Simulation summary

crystal & symmetry & case & method & remark & result & lab value \\
\hline
tricopper silicide/a-HfO$_2$ interface & - & - & r²SCAN & a learned potential made the glass; this method failed a lab check: effective work function on HfO₂ & effective workfunction Φ$_{eff}$ 4.061 eV & - \\
CaZn & Pnma & - & GGA-PBEsol & - & cell volume per atom 25 Å³/atom & - \\
rhombohedral Au$_9$BaSb$_2$ & #166 & - & r²SCAN & - & Ba 5p orbital occupancy per atom 6.0; normalized first moment of the occupied Ba 5p projected density of states about E$_F$ -13.92 eV; Au 5d orbital occupancy per atom 9.7; normalized first moment of the occupied Au 5d projected density of states about E$_F$ -4.44 eV; Sb 5s orbital occupancy per atom 1.9; normalized first moment of the occupied Sb 5s projected density of states about E$_F$ -9.17 eV & - \\
orthorhombic ZnCd$_2$O$_3$ & #44 & - & HSE06+SOC & - & σ$_{aa}$/τ at zero doping and T = 900 K 0.0039 ×10¹⁸ per Ω m s; σ$_b$/τ (undoped, 900 K) 0.0042 ×10¹⁸ per Ω m s; intrinsic c-axis conductivity per unit relaxation time (σ$_c$/τ) at T = 900 K 0.0041 ×10¹⁸ per Ω m s & - \\
tetragonal gadolinium thiophosphate (GdPS$_4$) & #142 & - & r²SCAN & - & n-type DOS effective mass 30 m0; 300 K effective density of conduction-band states N$_C$ 4e+21 cm⁻³; gap to the next-higher conduction band in the same spin channel 0.00 eV; valence-band hole effective mass 2.1 m0; valence-band density-of-states effective mass 3.1 m0; effective valence band density of states (300 K) 1.4e+20 cm⁻³ & - \\
trigonal Y$_2$NOCl & #156 & - & SevenNet-l3i5 (machine-learned potential) & without LO-TO splitting & highest optical phonon frequency at Γ 526 cm^-1 & - \\
trigonal Sn$_2$Ru$_3$Sc & #164 & neutral vacancy on the Sn sublattice (site 2 of 3), 36-atom cell, chemical potentials of the pure elements & r²SCAN & - & E$_f$ 3.4 eV & - \\
orthorhombic Co$_2$MgY$_2$ & #71 & - & r²SCAN & - & G 29 GPa; modulus of elasticity 77 GPa & - \\
cubic Pd$_3$Rh & #221 & neutral antisite Rh on the Pd sublattice, 32-atom simulation cell, Rh-rich chemical potentials & r²SCAN & - & E$_f$ 0.2 eV & - \\
monoclinic TiZnMgO$_4$ & #8 & - & AM05 & - & reciprocal of the direction-averaged inverse hole effective mass 1.037 m0 & - \\
tetragonal Ga$_4$PdBa$_4$ & #137 & - & r²SCAN & - & shortest Ga–Ga distance 2.71 Å; shortest Pd–Ga distance 2.77 Å; shortest Ba–Pd distance 2.97 Å & - \\
tetragonal VNb$_4$Ta$_4$ & #139 & - & r²SCAN & - & EFG V$_{zz}$ (Ta) 1.93 ×10²¹ V/m²; asymmetry parameter of the electric field gradient at Ta 0.03; Ta NQCC (absolute value) 148 MHz; highest Ta NQR frequency 31.8 MHz; EFG V$_{zz}$ (Nb) 0.50 ×10²¹ V/m²; asymmetry parameter of the electric field gradient at Nb 0.28 & - \\
orthorhombic Cs$_5$IBr$_4$ & #71 & - & r2SCAN+rVV10 & - & average Bader volume of Cs 41.4 Å3; average Bader volume of I 61.1 Å3; average Bader volume of Br 49.4 Å3 & - \\
monoclinic V$_2$Nb$_3$Te$_4$ & #12 & double counting: fixed, bands: pbesol, kelvin: 600 & PBEsol+DMFT at 600 K with a fixed double counting, paramagnetic & - & gap in the paramagnetic DMFT spectral function 0.0 eV; DMFT mass enhancement 1.46; Sommerfeld coefficient γ per formula unit from DMFT 25.7 mJ/(mol K²); maximum persistent local magnetic moment along one axis in the paramagnetic state (DMFT) 0.70 μ_B; largest unscreened (instantaneous) local moment along one axis within DMFT 2.07 μ_B & - \\
Cs3ZnH5 & I4/mcm & Mn on Zn's site, in equilibrium with the phases into which the crystal would decompose & r2SCAN with HSE06 band edges & - & formation energy at the VBM for charge state -1 3.70 eV; formation energy at the VBM for charge state -2 7.86 eV & - \\
Cu2ScGaO4 & P-3m1 & Sc on Cu's site & r2SCAN with HSE06 band edges & further charges may be stable & number of unpaired spins in charge state +2 0.00; number of unpaired spins in charge state +1 1 & - \\
cubic BiNaFr$_2$Br$_6$ & #225 & - & r2SCAN+rVV10 & - & G 11.1 GPa; modulus of elasticity 28.2 GPa; Poisson's ratio σ 0.27; theoretical density 5.23 g/cm^3; bulk modulus under hydrostatic loading 20.2 GPa; universal anisotropic index 0.55 & - \\
Cd3In2S6 & R3 & - & r2SCAN+rVV10 shifted to the HSE06 gap & - & RI (long-wavelength limit) 2.31; high-frequency dielectric constant 5.32; real refractive index (589 nm) 2.48; long-wavelength birefringence 0.020; Δn(589 nm) 0.043; energy at which direct absorption first reaches 1 per micrometre 2.34 eV & - \\
tetragonal Ga$_2$NiCo$_2$AuFe$_2$ & #115 & - & PBEsol+DMFT & - & largest lasting magnetic moment of any d shell in the paramagnetic regime 2.360 μ_B; instantaneous d-shell moment (maximum over sites) 2.616 μ_B & - \\
tetragonal Hf$_2$Y$_2$O$_5$Se$_2$ & #139 & CB electrons & HSE06+SOC & - & peak τ-scaled power factor σS²/τ at 300 K under the constraint abs(S) ≥ 100 μV K⁻¹ 5.5 ×10¹⁰ W/(m K² s) & - \\
K3LiO2 & Ibam & - & HSE & - & formation energy -1.1 eV atom⁻¹ & - \\
tetragonal Pd$_2$Zr$_3$Hf & #99 & - & GGA-PBEsol & - & bulk modulus B$_0$ 139 GPa & - \\
Hf4NbIn3 & P4/mmm & - & r²SCAN & - & ħω_p (intraband, unscreened) 3.57 eV; minimum unscreened ħω_p over polarizations 1.23 eV; lowest plasmon frequency 14.87 eV; percentage of solar radiation absorbed by an opaque slab 42 %; T$_{lum}$ (film thickness 10 nm) 20 %; spectral extent of optical hyperbolicity 0.07 eV & - \\
RbMnSb & P4/nmm & on the lattice of RbMnBi & GGA-PBEsol & - & near-Fermi-level density of states (DOS, window half-width ≈ 0.2 eV) 0.689 states/eV per atom; near-E$_F$ spin polarization -22.81 %; maximum local spin moment 3.871 μ_B; E$_{MCA}$/V (easy axis positive) 0.270 MJ/m³; m$_L$ (most magnetic element) 0.051 μ_B & unstrained RbMnSb (P4/nmm): ordered moment 4.22 μB (powder, for Mn, 9.9 K, neutron diffraction) \\
orthorhombic Rh$_3$Fr$_2$S$_4$ & #69 & - & r2SCAN+rVV10 shifted to the HSE06 gap & - & a-axis refractive index at 589 nm 3.49; refractive index at 589 nm for light polarized along b 3.44; refractive index along the c axis at 589 nm 2.59 & - \\
triclinic NbSe$_2$Br$_2$ & #2 & - & r2SCAN+rVV10 & - & shortest Se–Se distance 2.28 Å; shortest Nb–Se distance 2.61 Å; shortest Nb–Br distance 2.76 Å & - \\
orthorhombic CdMg$_2$SeS$_2$ & #36 & vacancy on the Cd sublattice, in the growth limit that most favours this defect & r2SCAN+rVV10 with HSE06 band edges & - & energy of defect formation with the Fermi level at the gap centre 2.33 eV & - \\
orthorhombic Ir$_5$WV$_2$ & #55 & - & r²SCAN & - & L* value 83; CIELAB red-green coordinate a* 1; b* (CIELAB color) 0.00; chroma C* 1 & - \\
hexagonal SnRhTb & #189 & - & r²SCAN & - & SC gap with 4f magnetism ignored 0.23 meV; relative width of the SC gap distribution (4f moments ignored) 260 %; λ$_L$ (no 4f moments) 77 nm; superconducting coherence length without 4f magnetic moments 220 nm; electronic specific heat coefficient γ including electron-phonon enhancement 6.7 mJ/(K² mol of formula units); DOS at E$_F$ summed over both spin channels 0.56 per eV per atom & - \\
TaCu3 & Fm-3m & - & TM & - & near-Fermi-level density of states (DOS, window half-width ≈ 0.2 eV) 0.357 states/eV per atom; Fermi-surface average of v$_F$ 4.485 10⁵ m/s & - \\
YMgPd5As2 & P4/mmm & - & r²SCAN & - & ε$_2$ at 3 eV excluding the intraband (Drude) term 10; ε$_2$ at 5 eV excluding the intraband (Drude) term 5.8 & - \\
C4H8ClLiO2 & P212121 & - & r2SCAN+rVV10 & - & CBM effective mass 1.70 m0 & - \\